{"formula": "pyrite-type MnSe2", "sg": "Pa-3", "xc": "r²SCAN", "zz component of the Mn electric-field-gradient tensor in its principal axis system [×10²¹ V/m²]": 0.67, "EFG asymmetry parameter η at the Mn site": 0.36, "unsigned quadrupole coupling constant (QCC) of Mn [MHz]": 5.31, "highest-frequency Mn NQR line [MHz]": 1.56, "zz component of the Se electric-field-gradient tensor in its principal axis system [×10²¹ V/m²]": 50.9, "EFG asymmetry parameter η at the Se site": 0.00}
{"formula": "Mn2Pt5Zn", "sg": "Pbam", "xc": "r²SCAN", "Mn spin moment magnitude (with SOC) [Bohr magnetons]": 4.04, "Pt spin moment magnitude (with SOC) [Bohr magnetons]": 0.16, "total spin magnetic moment with spin-orbit coupling [μB per formula unit]": 8.83}
{"formula": "ZrIrGe", "sg": "P-62m", "xc": "MACE-MPA-0 (machine-learned potential)", "frequency of the lowest Γ-point optical mode (negative values denote imaginary frequencies) [cm-1]": 42.88}
{"formula": "WMoGeSi3", "sg": "P4/mmm", "xc": "HSE06", "computed band gap Eg [eV]": 0.00}
{"formula": "MnP-type PdGe", "sg": "Pnma", "xc": "G0W0@r2SCAN", "G0W0 electron lifetime at 2 eV [fs]": 10.7, "G0W0 electron inelastic scattering length at 2 eV [nm]": 8.8, "G0W0 electron inelastic scattering length at 5 eV [nm]": 1.5, "G0W0 quasiparticle lifetime of holes 2 eV below the Fermi level [fs]": 14.1, "hole IMFP at 2 eV (G0W0) [nm]": 6.2}
{"formula": "K2GeAs2", "sg": "Ibam", "case": "arsenic-on-germanium antisite defect", "xc": "r2SCAN+rVV10 with HSE06 band edges", "full width at half maximum of the emission band at 300 K for electron capture at charge +1 [eV]": 0.31}
{"formula": "Zn3Ti2O7", "sg": "Cmc21", "case": "300 K", "xc": "r²SCAN", "lattice thermal conductivity along the a axis [W m⁻¹ K⁻¹]": 2.7, "lattice thermal conductivity along the b axis [W m⁻¹ K⁻¹]": 3.0, "κ_lat (c axis) [W m⁻¹ K⁻¹]": 3.0}
{"formula": "Na2LaSbS4", "sg": "Imma", "xc": "r2SCAN shifted to the HSE06 gap", "refractive index in the long-wavelength limit": 2.63, "ε∞": 6.91, "refractive index at a wavelength of 589 nm": 2.92, "optical birefringence (λ → ∞)": 0.079, "birefringence Δn at 589 nm": 0.137, "photon energy hν at the 1 per micron onset of direct absorption [eV]": 2.65}
{"formula": "Sc2WO6", "sg": "P42/mnm", "case": "interstitial oxygen, under the most favorable growth conditions for the defect", "xc": "r2SCAN with HSE06 band edges", "remark": "further charges may be stable", "defect formation enthalpy with the Fermi energy at midgap [eV]": 2.65}
{"formula": "CaYCuTeSe2", "sg": "Cmcm", "case": "zirconium substitutional on yttrium, under the most favorable growth conditions for the defect", "xc": "r2SCAN+rVV10 with HSE06 band edges", "remark": "further charges may be stable", "E_form at the VBM (q = +1) [eV]": 0.11, "E_form at the VBM (q = 0) [eV]": 1.07, "E_form at the VBM (q = -1) [eV]": 2.77}
{"formula": "CO2", "sg": "P42/mnm", "case": "at 4 gigapascals", "xc": "PBEsol+D3(BJ)-ATM", "remark": "without LO-TO splitting", "highest-frequency Γ mode without LO–TO splitting [cm-1]": 2348, "expt.": "CO2 (alpha-CO2 (cubic), Pa-3): highest zone-centre phonon = 2344 cm⁻¹ (film, 65 K, infrared transmission spectroscopy)"}
{"formula": "Nb2WCo4Ag", "sg": "Pmmm", "case": "uniaxially strained by -1.5% along [100]", "xc": "r²SCAN", "a [angstrom]": 3.672, "lattice constant b [angstrom]": 3.844, "unit-cell parameter c [angstrom]": 7.566, "calculated density [g cm⁻³]": 11.09, "average nearest-neighbor distance ⟨dNN⟩ [angstrom]": 2.558, "minimum first-shell distance around Co [angstrom]": 2.500}
{"formula": "CuSn2Sb", "sg": "R-3m", "xc": "WC", "DOS within ~0.2 eV of EF [states/eV per atom]": 0.480, "Fermi velocity averaged over the Fermi surface [10⁵ m/s]": 9.373}
{"formula": "Mg3BN3", "sg": "P63/m", "case": "(0001) face, 6.7 Å thick", "xc": "HSE06", "computed band gap Eg [eV]": 3.07}
{"formula": "I-42d CuAlS2(110)/I-42d CuGaS2(110) heterojunction", "xc": "HSE06", "remark": "this method missed its lab check", "conduction band offset (film relative to the substrate) [eV]": 0.70}
{"formula": "TlSnAsSe3", "sg": "P21/m", "xc": "r2SCAN+rVV10", "E above hull [meV per atom]": 60, "cohesive energy of the solid [eV per atom]": 3.15, "calculated density [g cm⁻³]": 6.69, "ΔEf with SOC [eV per atom]": -0.289}